DFT results

Within PBEsol, tetragonal Mo5Ru intermetallic [P4/mmm] is found to have a formation energy from the elements of 0.1 eV/atom.

Within r2SCAN+U, cubic CaFeCmHfO6 [F-43m] is found to have a formation energy from the elements of -3.0 eV/atom.

Within HSE06+D3(BJ), monoclinic C24H16N2 [P2_1/c] (remark: doubtful: it includes the strain energy of another functional's geometry) is found to have a formation energy from the elements of 0.0 eV/atom.

Within r2SCAN, hexagonal Co6SiGe2 [P-62m] (remark: doubtful) is found to have a formation energy from the elements of -0.1 eV/atom.

Within r2SCAN, tetragonal lanthanum palladium germanide (La2Pd2Ge) [P4/mbm] is found to have a formation energy from the elements of -0.9 eV/atom.

monoclinic BaSrBiTaO6 [Cm] was studied in LDA (remark: doubtful: it includes the strain energy of another functional's geometry), where its formation energy from the elements equals -2.9 eV/atom.

Within r2SCAN+rVV10, monoclinic thallium neodymium erbium selenide (Tl3Nd2ErSe6) [C2/m] is found to have a formation energy from the elements of -1.6 eV/atom.

Within r2SCAN, monoclinic Ge8S5SeTe2 [P2/m] is found to have a formation energy from the elements of -0.1 eV/atom.

Within r2SCAN, Hf3TiO8 [I-42m] is found to have a formation energy from the elements of -3.6 eV/atom.

Y4PdAl3 [P4/mmm] was studied in r2SCAN, where its formation energy from the elements equals -0.6 eV/atom.

rhombohedral cesium bismuth chloride (CsBiCl6) [R-3m] was studied in WC (remark: doubtful: it includes the strain energy of another functional's geometry), where its formation energy from the elements equals -1.0 eV/atom.

tetragonal KTi4Ta14Re16Bi4 [P4/mmm] was studied in r2SCAN, where its formation energy from the elements equals -0.5 eV/atom.

monoclinic aluminum titanium tantalum nitride (AlTiTaN4) [C2/m] was studied in r2SCAN, where its formation energy from the elements equals -1.4 eV/atom.

YbNiAl2 [Cmcm] was studied in r2SCAN, where its formation energy from the elements equals -0.6 eV/atom.

Within r2SCAN, cubic lanthanum rhodium fluoride (LaRhF6) [Fm-3m] is found to have a formation energy from the elements of -3.1 eV/atom.

Within r2SCAN, trigonal Sr3Al3Ge2SbO14 [P321] is found to have a formation energy from the elements of -2.8 eV/atom.

Within AM05, monoclinic K2EuSiSe5 [P2_1/c] is found to have a formation energy from the elements of -1.1 eV/atom.

Within RPA@r2SCAN, ZnAl2GeO6 [P-3m1] is found to have a formation energy from the elements of -2.4 eV/atom.

Within r2SCAN+rVV10, triclinic C15H16O5 [P-1] is found to have a formation energy from the elements of -0.3 eV/atom.

Within r2SCAN, ScGaB2N4 [Cmmm] is found to have a formation energy from the elements of 0.3 eV/atom.

Ca4Cu5Si3 [Cm] was studied in r2SCAN, where its formation energy from the elements equals -0.3 eV/atom.

YBiCl6 [R3] was studied in PBEsol, where its formation energy from the elements equals -1.7 eV/atom.

La2Ni4GeP3 [P4mm] was studied in r2SCAN, where its formation energy from the elements equals -1.0 eV/atom.

pyrite-type SiAs2 was studied in HSEsol, where its formation energy from the elements equals 0.0 eV/atom. As measured, SiAs2 (Pbam) has a formation enthalpy of -11.1 kJ/mol (298 K, direct synthesis drop calorimetry).